cubic RbBH₄ (space group #216); r2SCAN meta-GGA; bulk modulus B 14 GPa; vs experiment: RbBH4 (Fm-3m): bulk modulus 14.5 GPa
I41md NbAs(001) on R3c ZnSnO3(11-20); r²SCAN+rVV10 with HSE06 band edges (remark: this method failed a lab check: a barrier's change between two metals on one substrate); p-type SBH 3.36 eV
alpha-MoB₂ (space group #191), uniaxial [11̄00] strain of +0.5%; DFT-LDA; density of electronic states g(E) within roughly 0.2 eV on either side of the Fermi level 0.474 states/eV per atom; average v_F 6.662 10⁵ m/s; E(ε) − E(0) 0.356 meV/atom; applied uniaxial stress (σ > 0 for tension) 2.489 GPa
Pd5 Zr1 (space group #65); mBEEF; mean atomic volume 16 Å³/atom
SnS2 on MoO3; r²SCAN+rVV10 with HSE06 band edges (remark: this method failed a lab check: barrier for holes); band offset VBM(MoO₃) − VBM(SnS₂) -2.053 eV
bilayer with ZrSeS on top of Bi₂Te₃; r²SCAN+rVV10 with HSE06 band edges (remark: this method failed a lab check: barrier for holes); band offset VBM(Bi₂Te₃) − VBM(ZrSeS) 0.530 eV
ScMoF6 (space group Fm-3m), (110) surface, ending in half a plane of F over ScMoF2; r²SCAN+U; filled surface-state level above E_v 0.64 eV; unoccupied surface-state depth (E_c − E_ss) 0.53 eV; isotropic surface stress f (tensile positive) -0.1 N/m
InGeGaTe3 (space group I4mm), +2% biaxial strain in the (100) plane, other dimensions held; HSE06 hybrid DFT; calculated band gap 0.0 eV
Cd1 Mg1 P4 Si2 (1 1 0) (space group #82), terminated by P over MgSi, from the bulk band edges; r2SCAN meta-GGA; CBM depth below vacuum 3.8 eV
La3 Si2 (space group #127); vdW-DF2; a-axis lattice constant 8.105 Å; cell length c 4.593 Å; vs experiment: a = 7.87, c = 4.5 Å
Al3 As2 Ga2 P3 (space group #160), (0001) biaxial strain, ε = -1%; optB88-vdW; calculated band gap 1.2 eV
interfacial F_i in Si₀.₇₅Ge₀.₂₅/Si(001), 0.84 × 10¹⁴ atoms per square centimeter; r2SCAN meta-GGA (remark: the alloy is an ordered stand-in); ΔE_seg (bulk Si → interface) -0.03 eV; impurity segregation energy (interface minus bulk Si₀.₇₅Ge₀.₂₅) 0.01 eV
Al1 Ga1 S4 Zn1 (space group #82); r2SCAN meta-GGA; electron Fröhlich parameter α_e 0.681; electron-polaron binding energy E_b 30 meV; polaron mass for electrons 0.32 m₀; hole–LO-phonon Fröhlich coupling α_h 1.46; hole polaron binding energy 65 meV; mean longitudinal optical phonon energy 43 meV
NaCrSe2 (space group P-3m1); r2SCAN meta-GGA; magnetic moment 0.8 Bohr magnetons per atom; vs experiment: NaCrSe2 (R-3m): saturation moment per atom 0.75 μB (single crystal, in a saturating field, 2 K, SQUID magnetometry)
In2 S4 Te1 (space group #12), (001) biaxial strain, ε = -1.5%; DFT-LDA; lowest zone-centre optic mode frequency (negative when imaginary) 41.74 cm^-1
Nb1 Ru3 (space group #194); HSE06 hybrid DFT (remark: doubtful: it includes the strain energy of another functional's geometry); ΔH_f -0.2 eV/atom